Simulation summary

Sb3Ga3N5As in #156, -0.5% (0001) biaxial strain
functional: r²SCAN+D3(BJ)
cell volume per atom: 17.3 Å^3/atom

SrPbCr2O8 in #119
functional: PET-OMAD-S (machine-learned potential)
cell volume per atom: 15.4 Å^3/atom

Ni2FeSe4 in C2/m
functional: r²SCAN
cell volume per atom: 17.9 Å^3/atom

cinnabar (mercury sulfide)
functional: HSE06+D3
cell volume per atom: 25.4 Å^3/atom
observed: volume = 23.55 Å³/atom (diffraction)

C24H20O10S2 in #2
functional: r²SCAN+rVV10
cell volume per atom: 9.4 Å^3/atom

RbRhS2 in #166
functional: r²SCAN
cell volume per atom: 21.1 Å^3/atom

Rh5Ru in #123
functional: MS-PBEl
cell volume per atom: 13.6 Å^3/atom

carbon disulfide in #136, under 4 GPa pressure
functional: r²SCAN+D3(BJ)
cell volume per atom: 20.3 Å^3/atom

TiSnGe2O8 in Immm
functional: PBEsol
cell volume per atom: 10.4 Å^3/atom

LiIrNiGa in #216
functional: PET-OMat-S (machine-learned potential)
cell volume per atom: 12.5 Å^3/atom

vanadium monoselenide in #194, -2.4% (10-10) biaxial strain
functional: MACE-MPA-0 (machine-learned potential)
remark: not the ground state
cell volume per atom: 17.8 Å^3/atom
observed: unstrained VSe (P63/mmc): volume = 16.59 Å³/atom (diffraction)

Ta2Ir in I4/mmm
functional: MS0
cell volume per atom: 16.4 Å^3/atom

SrZn3Al2 in Cmcm
functional: r²SCAN
cell volume per atom: 19.5 Å^3/atom

stannite copper manganese tin sulfide, +1.5% (110) biaxial strain
functional: AM05
cell volume per atom: 20.2 Å^3/atom

Zr6P3Se4S2 in #12
functional: BEEF-vdW
cell volume per atom: 23.2 Å^3/atom

Tl2CuCl3F in #71
functional: r²SCAN+U
cell volume per atom: 24.1 Å^3/atom

Ca2N2Br in #15, +0.5% (010) biaxial strain
functional: PET-MAD-S 1.6 (machine-learned potential)
cell volume per atom: 18.3 Å^3/atom

VSi in #198
functional: r²SCAN
cell volume per atom: 13.1 Å^3/atom

C3H20N4O10 in #42, under 1 GPa pressure
functional: rVV10
cell volume per atom: 7.8 Å^3/atom
observed: C3H20N4O10 (Fmm2) at ambient pressure: volume = 8.10 Å³/atom (diffraction)

Sc3ZrCu2 in #123, +1.2% (001) biaxial strain
functional: r²SCAN
cell volume per atom: 19.5 Å^3/atom

MgTiAgIn in P4mm
functional: r²SCAN
cell volume per atom: 18.9 Å^3/atom

Zr2Ti2Zn in #15
functional: r²SCAN
cell volume per atom: 18.9 Å^3/atom

AlGe14P in Pm
functional: r²SCAN
cell volume per atom: 22.6 Å^3/atom

AuRhGeS4 in #74
functional: PBEsol
cell volume per atom: 18.2 Å^3/atom